LuNiAs (space group P63/mmc, No. 194); r2SCAN; energy of formation: -1.08 eV/atom
Bi2WO6 (space group Pca21); r2SCAN; volume: 13.9 Å³/atom; vs experimental value: volume 13.55 Å³/atom (diffraction)
Rh2I5Cl (space group Cc, No. 9); r²SCAN+rVV10; net moment: 0.00 μB/atom
Al, (110)-plane biaxial strain: +0.5%; PBE+D3(BJ) (remark: doubtful: the k-mesh, or the interpolation on it, may be too coarse); volume: 15.9 Å³/atom; vs experimental value: unstrained Al (Fm-3m): volume 16.60 Å³/atom (diffraction)
NaScSe2 (space group R-3m); PET-OMAD-S (machine-learned potential); elastic constant C44: 25.58 GPa; Poisson's ratio (Hill average): 0.246; longitudinal speed of sound in a polycrystal: 4.424 km/s; transverse speed of sound in a polycrystal: 2.569 km/s; elastic Debye temperature: 300.8 K
Mg2ZnO3 (space group I4/mmm, No. 139), (001)-plane biaxial strain: +2.25%; GW (G0W0 from PBE); computed smallest direct gap: 5.106 eV
Mn3W2Br12 (space group C2/m, No. 12); r²SCAN+U+rVV10 (remark: the magnetic order is undecided); magnetisation: 0.35 T
Y2Cr2C3 (space group C2/m); PBE; volume: 13.5 Å³/atom
Sm7Cd6Si2 (space group Cmmm, No. 65); r2SCAN (remark: 4f moments left out; the magnetic order is undecided); net moment: 0.12 μB/atom
PbCdF6 (space group R-3, No. 148); HSE06; computed band gap: 4.30 eV
RbPF6 (space group R-3); a fit to the RPA's screening (on r²SCAN's bands); inverse range of the screening: 1.52 Å⁻¹
LiTiF3 (space group Fddd, No. 70); r²SCAN+U; volume: 12.3 Å³/atom
half-Heusler MgPtSn, wavelength: 633, thickness: 10; PBEsol, from the optical spectrum; plasma energy of the free electrons: 7.21 eV
SrAl2C2 (space group Pnma, No. 62); r2SCAN; energy of formation: -0.14 eV/atom
Cu2S (space group P43212); PBEsol; mean linear thermal expansion at 300 K in the full quasi-harmonic approximation by PBEsol: 18.8 10⁻⁶/K; share of the other modes' expansion at 300 K that stiffening modes cancel, by PBEsol: 0.0 %
GaSb; PBEsol; bulk modulus: 52 GPa; vs experimental value: bulk modulus 57 GPa (zincblende)